Within r2SCAN, CdBe3Se4 (R3m) is found to have an a-axis lattice thermal conductivity at room temperature (r2SCAN, phonon BTE) of 13.55 W/(m·K), a lattice thermal cond. κ_latt ∥ b (T = 300 K, r2SCAN, Boltzmann eq.) of 13.55 W/(m·K), a κ_L,c(300 K) from DFT (r2SCAN) + phonon BTE of 5.76 W/(m·K), a phonon mean free path at which the normalized cumulative κ_L reaches 0.5 (BTE with r2SCAN, T = 300 K) of 34.4 nm, an average lattice thermal conductivity κ_L at room temperature without isotope scattering (Boltzmann transport equation, r2SCAN) of 12.04 W/(m·K) and a relative weight of four-phonon processes in the scattering of heat-conducting phonons at room temperature (r2SCAN Boltzmann transport) of 13.0 %. Sc4SbS2 (Cmcm) was studied in r2SCAN, where its free-carrier plasma frequency equals 2.13 eV, its Fermi velocity v_F (rms) equals 3.18 ×10⁵ m/s, its λ × ρ_0 equals 35.9 ×10⁻¹⁶ Ω m², its lowest free-carrier plasma energy equals 1.78 eV, its ω_p,max equals 2.44 eV and its ρλ product along the best axis equals 27.3 ×10⁻¹⁶ Ω m². Within r2SCAN+rVV10, Co(SCN)2 (C2/m) (remark: has imaginary modes) is found to have a largest imaginary phonon frequency of -98 cm⁻¹, an ω_max of 2207 cm⁻¹ and a maximum longitudinal phonon frequency at the Gamma point of 2205 cm⁻¹. Within r2SCAN+rVV10, P21/c MoO2(100) on Cmcm HfGe2(001) is found to have an interface separation energy of 1.59 J/m2, a shortest distance across the interface of 1.91 Å and a Φ(MoO2) − Φ(HfGe2) of -0.03 eV. P63/mmc MnSb(10-11) on P63mc CdS(10-10) was studied in r2SCAN+rVV10, where its shortest distance across the interface equals 2.38 Å and its interface dipole Δ equals -1.21 eV. tetragonal Cs2IrF5 (P4/mmm) was studied in PBEsol, where its C44 equals 8.93 GPa, its ω_max(Γ) of the simulation cell equals 620.6 cm⁻¹, its Poisson's ratio (Voigt–Reuss–Hill average) equals 0.294, its longitudinal acoustic velocity (polycrystalline average) equals 2.721 km/s, its transverse sound velocity v_t of the polycrystalline aggregate equals 1.471 km/s and its Debye characteristic temperature from elastic data equals 175.6 K. Within r2SCAN+rVV10 shifted to the HSE06 gap, rhombohedral RaThSb2 (R-3m) is found to have a calculated absorption onset relative to the band gap of 0.49 eV, an absorption threshold for vertical transitions at α = 10 μm⁻¹ of 1.05 eV, a direct optical absorption coefficient α at λ = 589 nm of 35 per μm and a theoretical maximum power conversion efficiency of a 0.5 μm thick solar cell from direct absorption of 6.1 %. rhombohedral CuTi2S4 (R-3m) was studied in r2SCAN, where its calculated E_g equals 0.0 eV. In experiments on CuTi2S4 (spinel, Fd-3m), the band gap is 0 eV (metallic, no gap). Within r2SCAN + spin-orbit coupling, tetragonal Fe6CoSi (P4/mmm) is found to have a Co orbital moment for magnetization along the c axis of 0.069 Bohr magnetons and an orbital moment of Co for a-axis magnetisation of 0.067 Bohr magnetons. orthorhombic FrRb2PtO4 (Immm) was studied in r2SCAN shifted to the HSE06 gap, where its refractive index for 589 nm light polarised parallel to the a-axis equals 1.89, its refractive index along the b axis at 589 nm equals 2.73 and its refractive index along the c axis at 589 nm equals 2.50. tetragonal Ga4AlN5 (I-4m2) (at 8 GPa) was studied in GFN1-xTB (tight binding), where its atomic volume equals 12 Å3/atom. Within r2SCAN, rhombohedral Hg4MgSeTe4 (R3m) is found to have a ρ_calc of 6.926 g/cm3, an average nearest-neighbor distance ⟨d_NN⟩ of 2.781 Å, a lattice constant a of 4.588 Å, a c-axis lattice parameter of 55.87 Å and a mean distance between the magnesium site and the 4 closest atoms of 2.794 Å. Within HSE06, orthorhombic Ba2TiTaO6 (Immm) is found to have a calculated smallest valence-to-conduction band separation at the same k-point of 1.45 eV and a calculated band gap in the presence of spin-orbit coupling of 1.27 eV. CrB-type NiB was studied in r2SCAN, where its Debye characteristic temperature from elastic data equals 683.5 K. Within GFN1-xTB (tight binding), wurtzite BP (+0.75% biaxial strain in the (11-20) plane) is found to have a calculated smallest direct gap of 2.586 eV. As measured, BP (F-43m) has a smallest direct gap of 4.25 eV (film, photo- and electroreflectance). Within r2SCAN+rVV10 shifted to the HSE06 gap, Na2BCl5 (Cm) is found to have an absorption threshold for vertical transitions at α = 1 μm⁻¹ of 5.60 eV, a calculated absorption onset relative to the band gap of 0.07 eV, an absorption threshold for vertical transitions at α = 10 μm⁻¹ of 5.65 eV, a direct optical absorption coefficient α at λ = 589 nm of 0.00 per μm and a theoretical maximum power conversion efficiency of a 0.5 μm thick solar cell from direct absorption of 0.0 %. Within r2SCAN+D3(BJ), the (100) surface of BaAuIn3 (I4mm) (7.1 Å film) is found to have an E_surf of 0.8 J/m2. Within HSE06+D3(BJ), trigonal In2Al2STe3 (P3m1) is found to have a calculated E_g of 1.2 eV. chalcopyrite CuBSe2 (I-42d) (+1.5% biaxial strain in the (001) plane, other dimensions held) was studied in HSE06, where its calculated E_g equals 2.4 eV. tetragonal SrAg2As2 (I4/mmm) was studied in r2SCAN, where its 400–700 nm absorption cross section per volume of a sphere in water in the small-particle limit equals 12 μm²/μm³ and its 700–1350 nm absorption cross section per volume of a sphere in water in the small-particle limit equals 7.2 μm²/μm³. Within r2SCAN+U, triclinic Fe2InSnO6 (P1) (at 600 K) is found to have a phonon thermal conductivity (κ_ph) of 4.1 W/(m·K), a lattice thermal conductivity κ_pure of isotopically pure material of 4.1 W/(m·K), a phonon thermal conductivity κ_ph in grains of size 100 nm of 3.1 W/(m·K), a phonon thermal diffusivity D_ph of 1.2 mm²/s, a C_V of 3.37 MJ/(m³ K) and a C_v-weighted anharmonic phonon linewidth as % of frequency of 4.6. Within r2SCAN+rVV10, tetragonal Sr4SbTe2Br (I4/mmm) is found to have a Bader partial charge averaged over Sr sites of 1.47 e, a Bader partial charge averaged over Sb sites of -1.99 e, a Bader partial charge averaged over Te sites of -1.50 e and a Bader partial charge averaged over Br sites of -0.89 e. Within r2SCAN + spin-orbit coupling, orthorhombic BaYCuTe3 (Cmcm) (remark: The undoped crystal's own electrons and holes change the coefficient by 10 μV/K or more up to 10¹⁸ per cm³ at 600 K and up to 10¹⁹ at 900 K, and the second set's often at heavier doping and lower temperature too. Those values hang on the gap, and on giving electrons and holes the same relaxation time. r2SCAN usually makes a gap too narrow. HSE06 gives these bands a gap of 0.90 eV) is found to have an intrinsic Seebeck coefficient at room temperature with DOS scattering of 330 μV K⁻¹, an intrinsic Seebeck coefficient at 600 K with DOS scattering of 40 μV K⁻¹ and an intrinsic Seebeck coefficient at 900 K with DOS scattering of -47 μV K⁻¹. Within r2SCAN+rVV10, Pm-3m LaAlO3(110) on R-3 BiI3(01-12) is found to have an interface separation energy of 0.509 J/m2, a shortest distance across the interface of 2.07 Å and an interface dipole Δ of -0.373 eV.